Computed values

CoZr4N4 (space group Cmcm) was studied in r2SCAN (remark: the magnetic order is undecided), where its largest atomic moment equals 1.55 μB, its magnetisation equals 0.14 T, its size of the spin polarisation at Fermi level equals 19 % and its lead of parallel spins over the best other order equals 2 meV per magnetic atom.
Within r2SCAN, SrCrAsF (space group P4/nmm) is found to have a largest atomic moment of 3.09 μB, a magnetisation of 0.00 T and a size of the spin polarisation at Fermi level of 0.0 %.
MnFePt2 (space group P4/mmm) was studied in r2SCAN+rVV10, where its largest atomic moment equals 3.90 μB, its magnetisation equals 0.00 T, its size of the spin polarisation at Fermi level equals 0.0 % and its lead of parallel spins over the best other order equals -90 meV per magnetic atom.
Sr$_2$GeTcO$_6$ (space group Fm$\bar{3}$m) was studied in r2SCAN, where its largest atomic moment equals 1.64 μB, its magnetisation equals 0.00 T and its lead of parallel spins over the best other order equals -45 meV per magnetic atom.
europium(II) telluride (EuTe) (space group F$\bar{4}$3m) was studied in r2SCAN+D3, where its largest atomic moment equals 6.92 μB, its magnetisation equals 0.84 T and its lead of parallel spins over the best other order equals 3 meV per magnetic atom. Experimentally, EuTe (NaCl type, Fm-3m) has an ordered moment of 6.94 μB (for Eu, extrapolated to 0 K).
EuIr4B4 (space group P42/n) was studied in r2SCAN, where its largest atomic moment equals 6.62 μB, its magnetisation equals 0.00 T, its size of the spin polarisation at Fermi level equals 0.0 % and its lead of parallel spins over the best other order equals -1 meV per magnetic atom.
the thallium chromium sulfide TlCrS$_2$ (space group R$\bar{3}$m) was studied in r2SCAN (remark: the magnetic order is undecided), where its largest atomic moment equals 2.83 μB, its magnetisation equals 0.42 T and its lead of parallel spins over the best other order equals 2 meV per magnetic atom. In the lab, TlCrS2 (phase not stated) shows a saturation moment per atom of 0.497 μB (powder, 3 K).
MnBO$_3$ (space group C2/c) was studied in r2SCAN, where its largest atomic moment equals 3.27 μB, its magnetisation equals 0.00 T and its lead of parallel spins over the best other order equals -2 meV per magnetic atom.
Bi2NiFeO6 (space group Pc) was studied in r2SCAN+U, where its largest atomic moment equals 3.50 μB, its magnetisation equals 0.00 T and its lead of parallel spins over the best other order equals -12.5 meV per magnetic atom.
the potassium chromium vanadium oxide KCr$_9$V$_6$O$_{20}$ (space group P$\bar{1}$) was studied in r2SCAN+U (remark: the magnetic order is undecided), where its largest atomic moment equals 2.99 μB.
Li3La3Ir2O12 (space group P1) was studied in r2SCAN, where its largest atomic moment equals 1.08 μB, its magnetisation equals 0.00 T and its lead of parallel spins over the best other order equals -39 meV per magnetic atom.
orthorhombic perovskite YbVO$_3$ was studied in r2SCAN+U, where its largest atomic moment equals 1.42 μB, its magnetisation equals 0.21 T and its size of the spin polarisation at Fermi level equals 100 %. Experiment gives it an ordered moment of 1.2 μB (distorted perovskite, for V, 4.2 K, neutron diffraction).
the rhodium palladium hydride Rh$_2$PdH$_2$ (space group I4/mmm) was studied in r2SCAN, where its largest atomic moment equals 0.65 μB, its magnetisation equals 0.46 T, its size of the spin polarisation at Fermi level equals 55 % and its lead of parallel spins over the best other order equals 14 meV per magnetic atom.
Within r2SCAN, filled skutterudite GdFe$_4$P$_{12}$ is found to have a largest atomic moment of 7.01 μB, a magnetisation of 0.31 T, a size of the spin polarisation at Fermi level of 72 % and a lead of parallel spins over the best other order of 16 meV per magnetic atom.
the lithium iron arsenide LiFe$_2$As$_2$ (space group P4mm) was studied in r2SCAN, where its largest atomic moment equals 2.76 μB, its magnetisation equals 0.00 T, its size of the spin polarisation at Fermi level equals 0.0 % and its lead of parallel spins over the best other order equals -142 meV per magnetic atom.
Within r2SCAN+U, the lanthanum iron iridium oxide LaFeIrO$_6$ (space group P312) is found to have a largest atomic moment of 3.93 μB, a magnetisation of 0.00 T and a lead of parallel spins over the best other order of -76 meV per magnetic atom.
Within r2SCAN+rVV10, the lithium nickel manganese oxide Li$_3$Ni$_2$Mn$_3$O$_8$ (space group R$\bar{3}$) is found to have a largest atomic moment of 3.25 μB, a magnetisation of 0.33 T and a lead of parallel spins over the best other order of -93.9 meV per magnetic atom.
FeAl$_2$O$_3$(AsO$_4$) (space group Cm) was studied in r2SCAN+U, where its largest atomic moment equals 3.88 μB, its magnetisation equals 0.00 T and its lead of parallel spins over the best other order equals -10 meV per magnetic atom.
Within r2SCAN, the cerium cobalt iridium silicide CeCoIrSi$_2$ (space group I$\bar{4}$m2) is found to have a largest atomic moment of 0.96 μB, a magnetisation of 0.01 T and a size of the spin polarisation at Fermi level of 61 %.
the strontium tin vanadium oxide Sr$_4$Sn$_3$VO$_{12}$ (space group P2$_1$/c) was studied in r2SCAN+U (remark: the magnetic order is undecided), where its largest atomic moment equals 0.81 μB, its magnetisation equals 0.05 T and its lead of parallel spins over the best other order equals 0.0 meV per magnetic atom.
the barium nickel uranium oxide Ba$_2$NiUO$_6$ (space group Fm$\bar{3}$m) was studied in r2SCAN (remark: the magnetic order is undecided), where its largest atomic moment equals 1.62 μB, its magnetisation equals 0.00 T and its lead of parallel spins over the best other order equals -0.3 meV per magnetic atom.
Within r2SCAN+U, MgFe2F6 (space group P-1) is found to have a largest atomic moment of 3.47 μB, a magnetisation of 0.44 T and a lead of parallel spins over the best other order of -9 meV per magnetic atom.
the thulium zirconium antimonide TmZrSb (space group I4/mmm) was studied in r2SCAN (remark: 4f moments left out; the magnetic order is undecided), where its largest atomic moment equals 0.04 μB, its magnetisation equals 0.03 T, its size of the spin polarisation at Fermi level equals 13 % and its lead of parallel spins over the best other order equals 0.0 meV per magnetic atom.
the thallium bismuth copper oxide Tl$_2$Bi$_2$CuO$_5$ (space group P4) was studied in r2SCAN+rVV10, where its largest atomic moment equals 0.62 μB, its magnetisation equals 0.00 T and its lead of parallel spins over the best other order equals -5.9 meV per magnetic atom.
Within r2SCAN, Fe3Co3Si2 (space group R3m) is found to have a largest atomic moment of 2.96 μB, a magnetisation of 1.48 T, a size of the spin polarisation at Fermi level of 100 % and a lead of parallel spins over the best other order of 87 meV per magnetic atom. Experimentally, Fe1.5Co1.5Si (alloy, Fm-3m) has a saturation moment per atom of 1.405 μB (1.8 K, SQUID magnetometry).
EuAlGeH (space group P3m1) was studied in r2SCAN (remark: the magnetic order is undecided), where its largest atomic moment equals 6.66 μB, its magnetisation equals 1.13 T, its size of the spin polarisation at Fermi level equals 11 % and its lead of parallel spins over the best other order equals 4 meV per magnetic atom.
Within r2SCAN+U, the lithium zinc nickel fluoride LiZnNiF$_6$ (space group Cmmm) is found to have a largest atomic moment of 1.00 μB, a magnetisation of 0.00 T and a lead of parallel spins over the best other order of -2.4 meV per magnetic atom.
the barium strontium tin nitride Ba$_2$SrSnN (space group P4/mmm) was studied in PBEsol (remark: the magnetic order is undecided), where its largest atomic moment equals 0.26 μB, its magnetisation equals 0.02 T, its size of the spin polarisation at Fermi level equals 19 % and its lead of parallel spins over the best other order equals 0.0 meV per magnetic atom.
the cesium manganese sulfide CsMnS$_2$ (space group I$\bar{4}$2d) was studied in r2SCAN+rVV10, where its largest atomic moment equals 3.62 μB, its magnetisation equals 0.41 T, its size of the spin polarisation at Fermi level equals 100 % and its lead of parallel spins over the best other order equals 8 meV per magnetic atom.
the cesium zirconium vanadium fluoride CsZrVF$_7$ (space group Cmcm) was studied in r2SCAN+U, where its largest atomic moment equals 2.30 μB, its magnetisation equals 0.00 T and its lead of parallel spins over the best other order equals -1 meV per magnetic atom.
Fe3PdN (space group Pm-3m) was studied in PBE, where its largest atomic moment equals 2.42 μB, its magnetisation equals 1.68 T, its size of the spin polarisation at Fermi level equals 68 % and its lead of parallel spins over the best other order equals 98 meV per magnetic atom.
the calcium rhodium oxide Ca$_2$Rh$_3$O$_7$ (space group C2/m) was studied in r2SCAN (remark: the magnetic order is undecided), where its largest atomic moment equals 0.42 μB, its magnetisation equals 0.09 T, its size of the spin polarisation at Fermi level equals 100 % and its lead of parallel spins over the best other order equals -1 meV per magnetic atom.